TiRh3In2 in Cmmm | r2SCAN | bulk modulus: 180 GPa
GeSi2C3 in Cmc21 | r2SCAN | bulk modulus: 215 GPa
Sr4Co3C5 in P-1 | r2SCAN | bulk modulus: 69 GPa
MnInF3 in Pm-3m | r2SCAN+U | bulk modulus: 74 GPa
Ca3Zn3Si in C2/m | r2SCAN | bulk modulus: 46 GPa
C6H24B2CrN2 in C2/c | r2SCAN+rVV10 | bulk modulus: 11 GPa
post-perovskite CaPtO3 | MS2 | bulk modulus: 165 GPa
HfNb2Sn in P42/mmc | r2SCAN | bulk modulus: 143 GPa
Co3NiAs4 in Pm | r2SCAN | bulk modulus: 151 GPa
Na2ThAs2 in P-3m1 | r2SCAN+rVV10 | bulk modulus: 49 GPa
Nb4Se3S5 in Cm | rVV10 | bulk modulus: 44 GPa
Ba4Ru3O10 in Cmce | rev-vdW-DF2 | bulk modulus: 108 GPa [expt.: bulk modulus = 113.3 GPa (X-ray diffraction to 5.4 GPa)]
BiNiSe in Pmn21 | r2SCAN+rVV10 | bulk modulus: 87 GPa
MnFe2Ga3 in C2/m | r2SCAN | bulk modulus: 128 GPa
Nb6OsPd in I4/mmm | r2SCAN | bulk modulus: 212 GPa
NbVCu in P21/m | r2SCAN | bulk modulus: 163 GPa
V3GaC in Cmcm | r2SCAN | bulk modulus: 195 GPa
V2MnFe in Fm-3m, without spin polarization | r2SCAN | bulk modulus: 260 GPa
Ba8Mn3Os4WO24 in Pm-3m | r2SCAN+U | bulk modulus: 140 GPa
K2C2 in I41/acd | r2SCAN | bulk modulus: 21 GPa
lanthanum hexaboride in Pm-3m, lattice parameters set to CaB6 values | PET-OMat-S (machine-learned potential) | bulk modulus: 173 GPa [expt.: unstrained LaB6 (Pm-3m): bulk modulus = 163.2 GPa (single crystal, 300 K, derived from measured elastic constants, sound velocity)]
CaIn(PO4)2 in C2/m | r2SCAN | bulk modulus: 71 GPa
Ta4AlC3 MAX phase | HSE06 | bulk modulus: 258 GPa [expt.: bulk modulus = 261 GPa (powder, anvil cell compression)]
Cs2KNaOAt2 in Immm | PBEsol | bulk modulus: 13 GPa